Calculated properties

* RbBrF (I4/mmm, no. 139), on the lattice of RbIF: DSH computed E_g (direct) 6.061 eV
* Al5P2As2Sb (R3m, no. 160), (11-20) slab, 8.0 Å film: hybrid DFT (HSE06) computed E_g (direct) 1.831 eV
* Al2InScN4 (C2/m, no. 12), (010) slab, 7.6 Å film: HISS computed E_g (direct) 1.258 eV
* Zn3STe2 (Cmc2_1, no. 36): hybrid DFT (HSE06) computed E_g (direct) 2.546 eV
* CsPdCl3 (C2/m): hybrid DFT (HSE06) computed E_g (direct) 3.219 eV
* C4H4Br2HgN2 (C2/c): HSE06+D3(BJ) computed E_g (direct) 3.194 eV, G_Hill 4.12 GPa, polycrystalline Young's modulus (Hill) 11.24 GPa, Poisson's ratio (Hill) 0.365, polycrystalline P-wave velocity 2.203 km s⁻¹, transverse wave speed c_T in a polycrystalline solid 1.016 km s⁻¹
* Sn3S3Se2Te (R3): DD-RSH-CAM computed E_g (direct) 1.587 eV
* W2InCsO8 (P-3m1, no. 164), -1% biaxial strain in the (10-10) plane: hybrid DFT (HSE06) computed E_g (direct) 6.349 eV
* 1T-HfS2 (P-3m1, no. 164), +3.6% uniaxial strain along [1-100]: M05 computed E_g (direct) 3.520 eV
* SnSi5 (Imm2, no. 44): WC computed E_g (direct) 0.476 eV
* wurtzite ZnS (P6_3mc, no. 186), +2.25% shear strain between [1-100] and [0001]: MS2 computed E_g (direct) 2.467 eV [experimental value: unstrained ZnS (P63mc): band gap 3.87 eV]
* RbNa2TeF (P4/mmm): SCAN computed E_g (direct) 2.063 eV